HoP5 (space group P21/m), at 600 K; DFT (r2SCAN); lattice thermal conductivity κL: 3.7 W/mK; lattice contribution to thermal conductivity in the isotopically pure limit: 3.7 W/mK; lattice thermal conductivity κL for 100 nm grains: 2.4 W/mK; phonon thermal diffusivity: 1.9 mm²/s; heat capacity at constant volume (Cv): 1.96 MJ/(m³ K); Cv-weighted anharmonic phonon linewidth as % of frequency: 2.1
In2SnS (space group I-42d); PET-OMAD-S (machine-learned potential); Hill shear modulus: 14.22 GPa; aggregate Young's modulus Y (VRH): 38.38 GPa; single-crystal elastic constant C11: 52.81 GPa; single-crystal elastic constant C12: 37.95 GPa; single-crystal elastic constant C13: 36.26 GPa; single-crystal elastic constant C33: 55.58 GPa
Sr2Al2Si2PN5 (space group P1); DFT (r2SCAN); volumetric mass density: 3.881 g/cm³; avg. NN distance rNN: 1.939 Å; unit-cell parameter a: 5.458 Å; b: 5.677 Å; c-axis length: 6.017 Å; average bond length from N to its 2 closest atoms: 1.797 Å
TaSiAs (space group P4/nmm), holes; HSE06 + SOC; thermoelectric power (TEP) at 300 K with doping of 1e+18 per cubic centimetre: 7 μV/K; thermoelectric power (TEP) at 300 K with doping of 1e+19 per cubic centimetre: 7 μV/K; thermoelectric power (TEP) at 300 K with doping of 1e+20 per cubic centimetre: 8 μV/K; thermoelectric power (TEP) at 300 K with doping of 1e+21 per cubic centimetre: 9 μV/K
BeAs2 (space group C2/c), n-type carriers; r2SCAN + SOC (remark: The undoped crystal's own electrons and holes change the coefficient by 10 μV/K or more up to 10¹⁸ per cm³ at 600 K and up to 10¹⁹ at 900 K, and the second set's often at heavier doping and lower temperature too. Those values hang on the gap, and on giving electrons and holes the same relaxation time. r2SCAN usually makes a gap too narrow. HSE06 gives these bands a gap of 0.92 eV); largest ratio of power factor to scattering time at 300 K: 14 ×10¹⁰ W/(m K² s); largest ratio of power factor to scattering time at 600 K: 39 ×10¹⁰ W/(m K² s); largest ratio of power factor to scattering time at 900 K: 66 ×10¹⁰ W/(m K² s)
Ba2Mg4AgSn3 (space group P-4m2); DFT (r2SCAN); total DOS at the Fermi energy calculated with SOC: 0.37 per eV per atom
Sc4Co3Zn (space group P4/mmm); DFT (r2SCAN); lightness (L*): 72; a* coordinate in CIELAB color space: 0.00; yellowness (b*): -3; colour coordinate C* (CIELAB): 3
EuHfN2 (space group R-3m); DFT (r2SCAN); E_form: -1.8 eV atom⁻¹
C10H12N2O7 (space group P1); r2SCAN+rVV10; elastic tensor component C44: 11.9 GPa; elastic tensor component C55: 21.4 GPa; elastic tensor component C66: 11.0 GPa; elastic tensor component C14: 2.2 GPa; elastic tensor component C15: -15.5 GPa; elastic tensor component C16: -3.5 GPa
CsTaN2 (space group I-42d); hybrid DFT (HSE06); E_form: -1.0 eV atom⁻¹
tellurium(IV) oxide (space group Ima2); DFT (r2SCAN); E_form: -1.0 eV atom⁻¹ [measured: TeO2 (P43212): formation enthalpy -322.7 kJ/mol, or -1.115 eV/atom (298.15 K)]
Rb3La2NdO6 (space group C2/m); DFT (r2SCAN); conduction-band effective mass: 0.67 m₀